DFT-r2SCAN gives MgZnS2 (Pna2_1) a volume per atom of 21.1 Å3/atom.
EAM (force field) predicts that NiCuAl (Imma) (remark: doubtful: it relaxed to a cell whose proportions differ from the given one's by over 8%) has a volume per atom of 13.7 Å3/atom.
Experiment gives USn3 (Pm-3m) a volume of 24.75 Å³/atom (diffraction). DFT-r2SCAN gives AuCu3-type USn3 a volume per atom of 25.5 Å3/atom.
DFT-r2SCAN gives LaMgSi2 (Cmmm) a volume per atom of 21.7 Å3/atom.
DFT-HSE06 predicts that VSn (I4/mmm) has a volume per atom of 18.7 Å3/atom.
PET-OMat-S (machine-learned potential) predicts that Sr2CdP2 (P3m1) has a volume per atom of 29.0 Å3/atom.
LAK predicts that Ta2MoPt (Fm-3m) has a volume per atom of 17.2 Å3/atom.
AM05 gives Sr2NiCuAs2 (P-6m2) a volume per atom of 21.5 Å3/atom.
HISS+SOC gives MgHg2ZnSe4 (R3m) a volume per atom of 26.4 Å3/atom.
DFT-r2SCAN predicts that InAl2NAs2 (I-4m2) (under biaxial strain of +3% in the (001) plane) has a volume per atom of 19.5 Å3/atom.
HSE06+D3 gives PtSbP (Pbca) a volume per atom of 18.5 Å3/atom.
PET-MAD-S 1.6 (machine-learned potential) predicts that Zr4Si2CN (P-3m1) has a volume per atom of 15.9 Å3/atom.
DFT (LDA) gives Rh2IrSb (I4/mmm) a volume per atom of 15.0 Å3/atom.
r²SCAN+rVV10 gives Pd4As3Se5 (R3) a volume per atom of 19.3 Å3/atom.
Experimentally, InS (Pnnm) has a volume of 23.29 Å³/atom (diffraction). DFT-PBEsol predicts that orthorhombic indium(II) sulfide has a volume per atom of 23.0 Å3/atom.
DFT-r2SCAN gives LaPdGa (P-62m) a volume per atom of 21.7 Å3/atom.